Calculated properties

orthorhombic SrI2 in Pbca, Te on the I site (Te_I) (3-fold site), 1-in-16 replacement
functional: AM05
calculated max. energy gap near EF: 3.143 eV
calculated energy of the lowest unoccupied state relative to the highest occupied state: 0.464 eV

FeSeS in P213, neutral Se vacancy, 24-atom cell
functional: HSE06
calculated max. energy gap near EF: 1.362 eV
calculated energy of the lowest unoccupied state relative to the highest occupied state: 1.362 eV
M_tot per cell: 6 μ_B
largest atomic spin magnetic moment: 2.066 μ_B

hexagonal LaPO4 in P6_222, Ge on the P site (Ge_P), 1-in-6 replacement
functional: HSE06
remark: doubtful: the run may have ended in a false, metastable or unconverged electronic or spin state
calculated max. energy gap near EF: 6.274 eV
calculated energy of the lowest unoccupied state relative to the highest occupied state: 0.000 eV
lab value: undoped LaPO4 (P21/c): optical gap 8.0 eV (host exciton creation energy near 10 K)

orthorhombic MoSTe in Pnma, P on the Te site (P_Te), 1-in-8 replacement
functional: HSE06+D3(BJ)
calculated max. energy gap near EF: 0.422 eV
calculated energy of the lowest unoccupied state relative to the highest occupied state: 0.000 eV

triclinic Al2Fe3Si3 in P-1, Tl on the Al site (Tl_Al) (15-fold site), 1-in-8 replacement
functional: HSE06
calculated max. energy gap near EF: 0.941 eV
calculated energy of the lowest unoccupied state relative to the highest occupied state: 0.941 eV
lab value: undoped Al2Fe3Si3 (P-1): band gap 0.18 eV (polycrystal, Arrhenius plot of resistivity)

rock-salt CdS in Fm-3m, vanadium on the Cd site, dopant: V, 12.5%
functional: HSE06+SOC
remark: doubtful
calculated max. energy gap near EF: 0.787 eV
lab value: undoped CdS (P63mc): band gap 2.4 eV (bulk)

monoclinic Ge4SSe3 in P2_1/m
functional: HSE06
calculated max. energy gap near EF: 1.430 eV
calculated energy of the lowest unoccupied state relative to the highest occupied state: 1.430 eV
lab value: GeS0.25Se0.75 (alloy, Pnma): band gap 1.27 eV (nanostructure, diffuse reflectance)

orthorhombic TiCr2O4 in Fddd, neutral O self-interstitial (O_i), supercell size: 28 atoms
functional: HSE06
calculated max. energy gap near EF: 1.076 eV
calculated energy of the lowest unoccupied state relative to the highest occupied state: 1.076 eV
M_tot per cell: 0.000 μ_B
largest atomic spin magnetic moment: 3.165 μ_B

CsH in P-6m2, Ba substituting for Cs, 1 in 18
functional: SCAN
calculated max. energy gap near EF: 3.043 eV
calculated energy of the lowest unoccupied state relative to the highest occupied state: 0.000 eV
lab value: CsH (Fm-3m): band gap 4.4 eV (at zero pressure)

rhombohedral ULa6O12 in R-3, neutral La vacancy (V_La), supercell size: 38 atoms
functional: HSE06
calculated max. energy gap near EF: 1.982 eV
calculated energy of the lowest unoccupied state relative to the highest occupied state: 0.220 eV
M_tot per cell: 3 μ_B
largest atomic spin magnetic moment: 0.561 μ_B

rhombohedral Bi2HgRb2Cs2 in R-3m
functional: GW (G0W0 from r2SCAN)
calculated max. energy gap near EF: 1.091 eV
calculated energy of the lowest unoccupied state relative to the highest occupied state: 1.091 eV

cubic Sc2O3, Gd on the Sc site (Gd_Sc) (site 1 of 2), 1-in-16 replacement
functional: HSE06
calculated max. energy gap near EF: 5.582 eV
calculated energy of the lowest unoccupied state relative to the highest occupied state: 5.582 eV
M_tot per cell: 7 μ_B
largest atomic spin magnetic moment: 6.915 μ_B
lab value: undoped Sc2O3 (bixbyite, Ia-3): band gap 6.3 eV

Li2FeBr4 in Cmmm, Ga substituting for Fe, 1 in 4
functional: PBEsol
remark: doubtful: two programs disagree under PBEsol
calculated max. energy gap near EF: 0.459 eV

monoclinic MoW3SSe7 in Cm
functional: SCAN
calculated max. energy gap near EF: 1.072 eV
calculated energy of the lowest unoccupied state relative to the highest occupied state: 1.072 eV

trigonal Cd6S2Se3Te in P31m, neutral S on the Se site (S_Se), supercell size: 36 atoms
functional: r2SCAN+D3(BJ)-ATM
calculated max. energy gap near EF: 1.310 eV
calculated energy of the lowest unoccupied state relative to the highest occupied state: 1.310 eV

monoclinic Zn3HgCd2Se6 in Cm, neutral Hg on the Cd site (Hg_Cd) (site 1 of 2), supercell size: 36 atoms
functional: DD-r2SCANH
calculated max. energy gap near EF: 1.711 eV
calculated energy of the lowest unoccupied state relative to the highest occupied state: 1.711 eV

rhombohedral HfGe4SiN8 in R3m
functional: optB88-vdW
calculated max. energy gap near EF: 1.522 eV
calculated energy of the lowest unoccupied state relative to the highest occupied state: 1.522 eV

ScInAl2N4 in C2/m, Hg substituting for Al, 1 in 8
functional: HSE06
calculated max. energy gap near EF: 2.348 eV
calculated energy of the lowest unoccupied state relative to the highest occupied state: 0.000 eV

orthorhombic SnMgPAs in I2_12_12_1, Bi on the Sn site (Bi_Sn), 1-in-8 replacement
functional: HSE06
calculated max. energy gap near EF: 0.604 eV
calculated energy of the lowest unoccupied state relative to the highest occupied state: 0.000 eV

CdO in P3m1, In substituting for Cd (site 2 of 6), 1 in 24
functional: HSE06
calculated max. energy gap near EF: 0.611 eV
calculated energy of the lowest unoccupied state relative to the highest occupied state: 0.000 eV
lab value: undoped CdO (Fm-3m): optical gap 2.3 eV (direct)

Li2MnF5 in C2/c, neutral Li vacancy, 32-atom cell
functional: HSE06
calculated max. energy gap near EF: 3.363 eV
calculated energy of the lowest unoccupied state relative to the highest occupied state: 3.363 eV
M_tot per cell: 1 μ_B
largest atomic spin magnetic moment: 3.432 μ_B

calcium titanate-type Al2MgO4, Ag on the Mg site (Ag_Mg), 1-in-10 replacement
functional: GW (G0W0 from r2SCAN)
calculated max. energy gap near EF: 3.537 eV
calculated energy of the lowest unoccupied state relative to the highest occupied state: 3.257 eV

monoclinic Cd5S3Se2 in Cm, Te on the S site (Te_S) (site 1 of 2), 1-in-9 replacement
functional: DD-RSH-CAM
calculated max. energy gap near EF: 1.953 eV
calculated energy of the lowest unoccupied state relative to the highest occupied state: 1.953 eV

rhombohedral HgGeF6 in R-3, neutral Li interstitial defect (Li_i), supercell size: 32 atoms
functional: HSE06
calculated max. energy gap near EF: 4.520 eV
calculated energy of the lowest unoccupied state relative to the highest occupied state: 0.000 eV